Calculated properties

According to DFT-r2SCAN, YSiO2N [Cmcm] has a V/N of 12.9 Å³/atom. Experiment gives it a volume of 12.95 Å³/atom (diffraction). At the DFT-PBEsol level, K [Im-3m] (+1% biaxial strain in the (001) plane) shows a V/N of 71.3 Å³/atom. In experiments on unstrained K (Im-3m), the volume is 71.77 Å³/atom (66 K, diffraction). At the DFT (LDA) level, In4GaP2As3 [Imm2] (biaxial ε_∥ = +1%, (001) plane) shows a V/N of 25.6 Å³/atom. According to DFT-HSE06, Ta5Bi3K8O24 [Pm-3m] has a V/N of 13.2 Å³/atom. According to DFT-r2SCAN, Ir2MnLa2 [Immm] has a V/N of 22.2 Å³/atom. According to DFT-r2SCAN, Ru2Tl2O7 [Fd-3m] has a V/N of 12.1 Å³/atom. At the PET-MAD-S 1.6 (machine-learned potential) level, SnZnCuAgTe4 [I-4] shows a V/N of 30.5 Å³/atom. According to DFT-r2SCAN, CoEuNaH6 [F-43m] has a V/N of 9.9 Å³/atom. According to DFT-r2SCAN, Bi3Zr4Y4Sb [Amm2] has a V/N of 26.3 Å³/atom. At the DFT-r2SCAN level, PbSr6GeO2 [Pmc21] shows a V/N of 26.6 Å³/atom. At the SevenNet-l3i5 (machine-learned potential) level, TaLuO4 [Cmc21] shows a V/N of 13.4 Å³/atom. Experiment gives TaLuO4 (P2/c) a volume of 11.92 Å³/atom (diffraction). According to DFT-HSE06, MoO3 [Pbcn] has a V/N of 14.1 Å³/atom. When MoO3 (Pnma) is measured, the volume is 12.68 Å³/atom (293 K, diffraction).